DFT results

Within HSE06, a Zn-for-Li substitution in Li2Pt(IO3)6 [P3, trigonal] (1a site at (0, 0, 0)) is found to have a trap level Et − Ev (0/+) of 2.44 eV, a donor ionization energy (0/+) of 1.10 eV, an acceptor ionization energy (−/0) of 2.60 eV and a trap depth Ec − Et (−/0) of 0.94 eV. Within r2SCAN, CaSc4Cu5 [P4/mmm, tetragonal] is found to have a Sc 3d electron count per atom (filled states) of 2.0, a centre of gravity of the occupied Sc 3d states with respect to the Fermi energy of -1.88 eV, a Cu 3d electron count per atom (filled states) of 9.7 and a centre of gravity of the occupied Cu 3d states with respect to the Fermi energy of -3.28 eV. cubic ZrO2(111)/monoclinic As2Te3(001) was studied in r2SCAN+rVV10 with HSE06 band edges, where its VBO (ZrO2 relative to As2Te3) equals -2.89 eV and its CBO (ZrO2 relative to As2Te3) equals 1.44 eV. Within vdW-DF-cx, under hydrostatic pressure, wolframite-type magnesium wolframate [P2/c, monoclinic] is found to have a compression modulus of 140 GPa. Experimentally, MgWO4 (P2/c) has a bulk modulus of 144 GPa (single crystal, high-pressure single-crystal diffraction of Macavei and Schulz). Within r2SCAN, SrRh4Sb2 [P42/mnm, tetragonal] is found to have an average Sr Bader charge of 1.37 e, an average Rh Bader charge of -0.41 e and an average Sb Bader charge of 0.13 e. Within r2SCAN+rVV10, a (001)-oriented BaMnC surface [P4/nmm, tetragonal] is found to have a surface formation energy of 0.50 J/m^2. Within r2SCAN with HSE06 band edges, Li at an interstitial site in Ti(SeO3)2 [P21/c, monoclinic] (at the chemical potential limit most favorable to the defect) (remark: further charges may be stable) is found to have a formation energy with the Fermi level at midgap of 0.04 eV. a (103)-oriented tellurium(IV) fluoride surface [P212121, orthorhombic] (top layer half a layer of F, then F (out of TeF3), half a layer of Te2F2, TeF2 (out of TeF3), 2 F, 2 F, half a layer of F and 2 F) was studied in r2SCAN+rVV10, where its direction-averaged surface stress (tensile positive) equals 0.1 N/m. Within PBEsol, Al3In2As2Sb3 [Cm] is found to have an E_form of -0.17 eV per atom. CaIn2P2 [R-3m, rhombohedral] (at a temperature of 600 K) was studied in r2SCAN+rVV10, where its κph ∥ a equals 3.4 W m-1 K-1, its lattice thermal conductivity along the b axis equals 3.4 W m-1 K-1 and its κ_lat (c axis) equals 3.6 W m-1 K-1. Ca2GaGeN [P21/m, monoclinic] (at a temperature of 300 K) was studied in r2SCAN, where its phonon frequency at which cumulative κ_lat reaches 50% of the total equals 49 cm⁻¹ and its phonon frequency at which cumulative κ_lat reaches 90% of the total equals 117 cm⁻¹. Cs5Re3S7 [Cm, monoclinic] was studied in r2SCAN+rVV10, where its average Cs Bader charge equals 0.79 e, its average Re Bader charge equals 1.00 e and its average S Bader charge equals -0.99 e.